Simulation summary

formula  space group  experimental value  theory  result
HgCr2S4  Fd-3m  ordered moment = 2.71 μB (for Cr, 4.2 K)  optB86b-vdW  μ$_{spin}$(Cr) 2.70 μ_B
L12 CrPt3  Pm-3m  ordered moment = 2.88 μB (for Cr, polarized neutron diffraction), ordered moment = 0.27 μB (Cu3Au (L1_2) type, for Pt, 298 K, antiparallel to Cr moment, neutron diffraction)  rev-vdW-DF2  μ$_{spin}$(Cr) 2.70 μ_B; μ$_{spin}$(Pt) 0.04 μ_B
Sc$_3$CrO$_6$  R$\bar{3}$  -  HSE06+D3  μ$_{spin}$(Cr) 2.45 μ_B